HSE06 with r²SCAN's spin-orbit shift run on bilayer with tungsten disulfide on top of WSeTe finished: computed bandgap of WSeTe = 1.49 eV, computed bandgap of WS2 = 2.04 eV
r²SCAN run on Ag2AuSb in No. 139 finished: mean Bader atomic volume of silver = 17.4 Å³, mean Bader atomic volume of gold = 21.2 Å³, mean Bader atomic volume of antimony = 21.6 Å³
r²SCAN run on MgPd2Au6 in No. 136 finished: Fermi-level density of states g(E_F) in the presence of SOC = 0.27 per eV per atom
r²SCAN run on Zr2V4Sn3C3 in No. 15 finished: Fermi-level density of states g(E_F) in the presence of SOC = 0.56 per eV per atom
r²SCAN run on La4In3Ga in No. 25 finished: occupation n_5p per In atom = 2.2, In 5p-band center vs. E_F (occupied states) = -1.36 eV, occupation n_4s per Ga atom = 1.2, Ga 4s-band center vs. E_F (occupied states) = -5.76 eV, occupation n_4p per Ga atom = 2.3, Ga 4p-band center vs. E_F (occupied states) = -1.34 eV
r²SCAN run on V3C in No. 62 finished: average QTAIM charge of V = 0.64 e, average QTAIM charge of C = -1.92 e
r²SCAN run on Ba3Sc4O9 in No. 148 finished: upper limit of the phonon spectrum = 725 cm⁻¹, mean phonon frequency = 299 cm⁻¹, θ_D (from mean phonon frequency) = 574 K, maximum phonon gap = 0 cm⁻¹, zero-point vibrational energy (ZPVE) = 55.6 meV per atom, constant-volume specific heat (Cv, 298 K) = 0.445 J g⁻¹ K⁻¹
PBEsol+DMFT run on MoPt2 in Immm finished: largest local d moment surviving at long times in the paramagnet = 0.095 μ_B, largest instantaneous d-shell moment m_inst = 1.787 μ_B, mass enhancement factor = 1.082
PET-OMat-S (machine-learned potential) run on LaCo2Ga2B in No. 123 finished: cell volume per atom = 15.3 Å3/atom
HSE run on Cs2LiPO4 in Cmc21, Na substituting for Li, 1 in 4 finished: energy of substitution = 0.89 eV
r²SCAN run on Cu2CdGeTe2S2 in No. 5 finished: static dielectric constant ε_0 = 14.1
HSE run on PbGaAlO4 in No. 125 finished: computed minimum vertical band gap = 3.609 eV
r²SCAN run on V4Re in No. 166 finished: worst-axis resistivity scaling figure of merit ρ_0 × λ = 8.26 ×10⁻¹⁶ Ω m²
r²SCAN+rVV10 run on C7H4FeN3O2S2 in No. 2 finished: electron effective mass for density of states calculations = 17 m_e, CB effective density of states at 300 K = 1.7e+21 per cm³, CB1–CB2 separation within the CBM spin channel = 0.40 eV, effective mass of holes = 23 m_e, DOS effective mass m*_DOS (holes) = 16 m_e, valence band effective density of states N_v at 300 K = 1.6e+21 per cm³
r²SCAN+rVV10 run on HfRu(110) [Pm-3m]/gallium arsenide (110) [F-43m] finished: shortest interatomic distance across the interface = 2.48 Å, interface dipole potential = 0.06 eV
r²SCAN run on La2AgAu in P21/m finished: absorption cross section per unit volume of a small sphere in water from 400 to 700 nm = 29 μm²/μm³, absorption cross section per unit volume of a small sphere in water from 700 to 1350 nm = 5.2 μm²/μm³
r²SCAN with spin–orbit coupling run on Al2BiAs in No. 122 (remark: The undoped crystal's own electrons and holes change the coefficient by 10 μV/K or more up to 10¹⁸ per cm³ at 900 K, and the second set's often at heavier doping and lower temperature too. Those values hang on the gap, and on giving electrons and holes the same relaxation time. r2SCAN usually makes a gap too narrow. HSE06 gives these bands a gap of 1.08 eV) finished: relaxation-time-normalized electrical conductivity of the undoped crystal parallel to the a axis at 600 K = 0.00045 ×10¹⁸ per Ω m s, relaxation-time-normalized electrical conductivity of the undoped crystal parallel to the a axis at 900 K = 0.021 ×10¹⁸ per Ω m s, ratio of c-axis electrical conductivity to relaxation time at 600 K without doping = 0.00038 ×10¹⁸ per Ω m s, ratio of c-axis electrical conductivity to relaxation time at 900 K without doping = 0.017 ×10¹⁸ per Ω m s
r²SCAN+rVV10 run on CsMg3ZnAs3 in Pmm2 finished: magnitude of the Zn quadrupole coupling constant = 22.3 MHz, highest NQR transition frequency for Zn = 6.64 MHz
HSE run on chalcopyrite AgGaS2 in No. 122 finished: computed smallest direct band-gap energy E_g,dir = 2.25 eV; vs observed: band gap 2.62 eV (298 K)
r²SCAN+rVV10 run on orthorhombic GeS2 in Fdd2, at 300 K finished: lattice thermal conductivity along the a axis = 1.4 W m⁻¹ K⁻¹, lattice thermal conductivity κ_l in the b direction = 1.0 W m⁻¹ K⁻¹, κ_lat (c axis) = 0.56 W m⁻¹ K⁻¹
PBE0 run on zircon-type LuPO4 in I41/amd finished: formation enthalpy = -3.15 eV/atom; vs observed: formation enthalpy -1956 kJ/mol (powder, 298.15 K, oxide-melt solution calorimetry)
r²SCAN+U run on CuRuO3F in No. 2 finished: cell volume per atom = 11.7 Å3/atom
HSEsol run on SrFe12O19 in P63/mmc finished: Fe spin moment = 3.97 μ_B, O spin moment = 0.39 μ_B
r²SCAN+rVV10 run on AlTe in No. 12 finished: single-axis rms displacement u_rms (Al, 0 K) = 0.057 Å, single-axis rms displacement u_rms (Te, 0 K) = 0.043 Å
r²SCAN run on Fe2Co3Al in No. 65 finished: density of electronic states at ε_F = 0.17 per eV per atom
r²SCAN with spin–orbit coupling run on AgHg2PaBr6 in No. 164 finished: SOC-corrected r2SCAN band gap = 0.91 eV
r²SCAN run on MnCu4In (10-11) surface in No. 186 finished: surface formation energy = 1.53 J/m^2
r²SCAN run on Ag2BiMnS4 in No. 31 finished: μ_Mn = 3.78 μ_B
r²SCAN with spin–orbit coupling run on AgBiMo2O8 in No. 119, valence-band holes finished: Seebeck coefficient at 300 K and a carrier concentration of 1e+18 cm⁻³ = 683 μV/K, Seebeck coefficient at 300 K and a carrier concentration of 1e+19 cm⁻³ = 485 μV/K, Seebeck coefficient at 300 K and a carrier concentration of 1e+20 cm⁻³ = 289 μV/K, Seebeck coefficient at 300 K and a carrier concentration of 1e+21 cm⁻³ = 108 μV/K
r²SCAN+U run on LiMnCrTi3(PO4)6 in No. 146 finished: μ_Mn = 4.33 μ_B, μ_Cr = -2.38 μ_B
r²SCAN run on Ti3AlC4 in Pm-3m, dilute Zn solute (remark: it replaces C) finished: dissolution enthalpy under solute-saturated conditions = 0.96 eV, ΔV on adding the solute = 11.0 Å³ per solute atom
PBEsol+DMFT run on Cr2Hf2C3 in No. 160 finished: largest local d moment surviving at long times in the paramagnet = 0.349 μ_B, largest instantaneous d-shell moment m_inst = 1.991 μ_B, mass enhancement factor = 1.300